Formula; Symmetry; System; Theory; Remark; Result; measured
CoAs; P63/mmc; -; DFT (PBEsol); -; lowest zone-centre optic mode frequency (negative when imaginary) 137.8 1/cm; -
Ba₂LuBiO₆; R3̄, no. 148; -; hybrid DFT (HSE06); -; calculated smallest valence-to-conduction band separation at the same k-point 3.52 eV; -
Bi₃InS₆; R3m, no. 160; -; r2SCAN+rVV10; -; "ρ_calc 6.15 g cm⁻³; energy relative to the most stable decomposition products 42 meV atom⁻¹; crystal binding energy relative to isolated atoms 3.37 eV atom⁻¹"; -
AlB₃As₄; P4̄3m, no. 215; ε_biax = -4.5% in the (001) plane; DFT (PBEsol); doubtful: the gap is so narrow that the bands may be inverted; CBM effective mass 0.31 m₀; -
Hf3Mo3BeAs2; P-62m; -; DFT (r2SCAN); the magnetic order is undecided; "highest magnetic moment on any atom 0.07 μ_B; Js 0.03 T; absolute value of the spin polarization at EF 11 %; energy of the lowest non-ferromagnetic order relative to the ferromagnetic state 0.0 meV per magnetic atom"; -
CaRu3B2; P6/mmm; -; DFT (r2SCAN); -; "ρ_calc 7.66 g cm⁻³; crystal binding energy relative to isolated atoms 5.85 eV atom⁻¹; density of states at the Fermi level 0.67 per eV per atom"; -
KMo₂Br₇; Cmcm, no. 63; -; r2SCAN+rVV10; -; volume 29.0 A^3/atom; -
TlBiS2; R-3m; -; DFT (PBEsol); -; bulk modulus 48 GPa; bulk modulus 37.6 GPa
CsBi; P4/mmm, no. 123; -; PET-OMAD-S (machine-learned potential); -; bulk modulus 22 GPa; -
Mo₃Rh; Pm3̄n, no. 223; -; DFT (PBE); -; calculated Eg 0.00 eV; -
aluminum monosulfide; R3m, no. 160; -; r2SCAN+rVV10; -; "electron Fröhlich coupling constant α 0.55; large-polaron binding energy Ep (electrons) 30.3 meV; total (electronic + ionic) dielectric constant used for polaron modeling 7.2; average energy of the polar LO modes 55 meV"; -
BaHfV₂O₈; C2/m, no. 12; -; DFT (r2SCAN); -; net spin moment 0.00 μB per atom; -